O'3-NaNiO2 (C2/m) / revTPSS / volume 9.9 Å³ per atom [expt.: volume 9.98 Å³/atom (diffraction)]
AlB2-type TiB2 (P6/mmm) / DFT-PBE / volume 8.6 Å³ per atom [expt.: volume 8.59 Å³/atom (diffraction)]
NaLaThRuAsO2Te (P4/nmm) / DFT (r2SCAN) / volume 20.1 Å³ per atom
sodium hydrosulfide (P2_1/m) / optB88-vdW / volume 17.1 Å³ per atom
ordered Hf0.25Ti0.75N (Cmmm) / DFT (r2SCAN) / volume 10.1 Å³ per atom
Na2HgS2 (I4/mmm) / hybrid DFT (HSE06) / volume 26.3 Å³ per atom
ordered AgAlS1.5Te0.5 (C2), -0.8% uniaxial strain along [001] / hybrid DFT (HSE06) / volume 23.4 Å³ per atom
BaAuInGe2 (I-4m2) / PET-OMat-S (machine-learned potential) / volume 25.2 Å³ per atom